infinite-layer SrFeO2 | r²SCAN linear response, Monte Carlo | Néel temperature by linear response: 439 K [measured: Néel temperature = 473 K (by neutron diffraction and Mössbauer spectroscopy, on a powder)]